Simulation summary

T′-phase La2CuO4, +3% biaxial strain parallel to (110)
functional: r²SCAN+D4
volume per atom: 14.9 Å^3/atom
lab value: unstrained La2CuO4 (Cmce): volume 13.58 Å³/atom (diffraction)

C28H26N4NiO10 (P-1)
functional: r²SCAN+rVV10
closest H–O contact distance: 0.97 Å
closest N–H contact distance: 1.01 Å
closest H–C contact distance: 1.08 Å
closest C–O contact distance: 1.21 Å
closest N–C contact distance: 1.33 Å
distance between nearest carbon atoms: 1.38 Å

ordered FeSn0.5Si0.5 (No. 123)
functional: vdW-DF2
remark: doubtful: it includes the strain energy of another functional's geometry
E_f: 0.60 eV/atom

Sc3NiCu2 (No. 65), -1.5% biaxial strain parallel to (001)
functional: DFT (PBEsol)
lowest zone-center optical phonon frequency (negative if imaginary): 52.96 cm-1